First-principles data

| formula | space group | case | functional | remark | result | lab value |
|---|---|---|---|---|---|---|
| Ga₂Mo₂C | P6₃/mmc | - | r²SCAN | - | cell volume per atom 14.4 Å³ per atom | - |
| In₂Ba₃O₅Cl₂ | I4/mmm | - | r²SCAN | - | electron band mass 0.34 m₀ | - |
| Pd₃Ca₂Sb | P6₃/mmc | (101̄0) facet, 4.8 Å thin film | r2SCAN+SOC | - | WF 3.05 eV | - |
| Sc₈CTe₄Se₃ | R3̄m | - | r²SCAN | metallic, and in good metals electrons carry most of the heat | bulk/shear modulus ratio 1.56; speed of longitudinal sound waves 5.30 km/s; S-wave velocity VS 3.12 km/s; average acoustic velocity 3.45 km/s; ΘD 368 K; lower limit of lattice thermal conductivity 0.82 W/mK | - |
| SnGa₃Pt₄Sr₂ | P4̄m2 | lead substitutional on tin (Pb_Sn), 1 out of 4 | HSE06 | - | DOS within ~0.4 eV of EF 0.395 states/eV per atom | - |
| Rb6PoO6 | R-3 | - | r²SCAN | - | formation enthalpy -1.32 eV per atom | - |
| Ba2AuBi | Fm-3m | - | r2SCAN+rVV10 | - | Ba 5p orbital occupancy per atom 6.0; occupied Ba 5p band center relative to the valence band maximum -13.75 eV; Au 5d orbital occupancy per atom 9.9; occupied Au 5d band center relative to the valence band maximum -3.62 eV; Bi 6s orbital occupancy per atom 1.8; occupied Bi 6s band center relative to the valence band maximum -9.74 eV | - |
| AlScBi₂O₆ | P2₁/c | electron transport | r2SCAN with spin–orbit coupling | - | thermopower at 900 K for a doping level of 1e+18 cm⁻³ -781 uV/K; thermopower at 900 K for a doping level of 1e+19 cm⁻³ -583 uV/K; thermopower at 900 K for a doping level of 1e+20 cm⁻³ -386 uV/K; thermopower at 900 K for a doping level of 1e+21 cm⁻³ -196 uV/K | - |
| KOH | P2₁/c | - | LDA | - | a-axis lattice constant 5.308 Å; cell parameter along the b axis 3.850 Å; unit cell dimension c 7.657 Å; crystallographic angle β 111.18 degrees | a = 5.947 Å (77 K, neutron powder diffraction, on the paper's own axes) |
| BaSrHgAs2 | Cmc21 | - | r2SCAN+rVV10 | - | average Bader volume of Ba 29.7 Å³; average Bader volume of Sr 19.4 Å³; average Bader volume of Hg 27.6 Å³; average Bader volume of As 36.4 Å³ | - |
| Fe₃Sm₄B₆ | C2/m | - | r²SCAN | metallic, and in good metals electrons carry most of the heat | bulk/shear modulus ratio 2.17; speed of longitudinal sound waves 4.56 km/s; S-wave velocity VS 2.44 km/s; average acoustic velocity 2.72 km/s; ΘD 333 K; lower limit of lattice thermal conductivity 0.89 W/mK | - |
| CsRbSe₂H₂ | Pm | - | r2SCAN+rVV10 | - | Cs 5p orbital occupancy per atom 6.0; occupied Cs 5p band center relative to the valence band maximum -7.57 eV; Rb 4p orbital occupancy per atom 6.0; occupied Rb 4p band center relative to the valence band maximum -10.36 eV; H 1s orbital occupancy per atom 0.6; occupied H 1s band center relative to the valence band maximum -4.00 eV | - |
| beta-UCdO₄ | - | absolute temperature 600 K | r²SCAN | - | phonon frequency below which 50% of the heat is carried 62 1/cm; phonon frequency below which 90% of the heat is carried 362 1/cm | - |
| CuSbF₅ | C2/c | - | r2SCAN+rVV10 | - | electron density-of-states effective mass 14 m₀; conduction band effective density of states Nc at 300 K 1.3e+21 cm⁻³; splitting between the lowest CB and the next like-spin CB 2.71 eV; hole effective mass 7.0 m₀; valence-band density-of-states effective mass 5.1 m₀; valence-band effective DOS at 300 K 2.9e+20 cm⁻³ | - |
| NbRhO₄ | I4₁md | absolute temperature 300 K | r²SCAN | - | a-axis phonon thermal conductivity κph 12 W/mK; κph ∥ b 12 W/mK; c-axis phonon thermal conductivity kph 10 W/mK | - |
| Mn3Rh4Al | Pmmm | - | r²SCAN | - | ρλ product along the least favorable axis 99.5 ×10⁻¹⁶ Ω m² | - |